Computed values

With DFT-r2SCAN, we obtain for HoBi₂O₄Cl (space group P4/mmm, no. 123) a volume per atom of 16.6 Å³/atom. Measurements on HoBi2O4Cl (P4/mmm) find a volume of 16.46 Å³/atom (diffraction). Calculations on hafnium trisulphide (space group P2₁/m, no. 11) with DFT-HSE06 yield a calculated Eg^dir of 2.02 eV, a calculated E_gap with SO coupling of 1.96 eV and a calculated direct band gap with SOC of 2.00 eV. In experiments on it, the optical gap is 1.95 eV (ZrSe3 type, diffuse reflectance spectroscopy). In experiments on HfS3 (monoclinic ZrSe3-type, P21/m), the smallest direct gap is 2.3 eV (nanostructure, UV-vis-NIR absorption).